Comparing methods with experiment: volume

Ca3Ga4O9 (Cmm2): calculated: r2SCAN+rVV10 13.16 Å³/atom; r2SCAN0 13.14 Å³/atom; r2SCAN meta-GGA 13.31 Å³/atom; HSE06 hybrid DFT 13.42 Å³/atom | lab: 13.39 Å³/atom (diffraction)
CuCd2(PO4)2 (P-1): calculated: SevenNet-l3i5 (machine-learned potential) 13.28 Å³/atom; DFT (PBEsol) 12.64 Å³/atom; r2SCAN meta-GGA 12.64 Å³/atom; DFT (PBE) 13.28 Å³/atom; HSE06 hybrid DFT 12.84 Å³/atom; r2SCAN+D3(BJ)-ATM 12.5 Å³/atom; r2SCAN+U 12.63 Å³/atom | lab: 12.51 Å³/atom (295 K, diffraction)
Nd6N3S4Br (Pnma): calculated: r2SCAN meta-GGA 22.61 Å³/atom | lab: 22.10 Å³/atom (diffraction)
UMoO6 (P21/c): calculated: r2SCAN+rVV10 15.56 Å³/atom; r2SCAN meta-GGA 16.63 Å³/atom | lab: 16.21 Å³/atom (diffraction)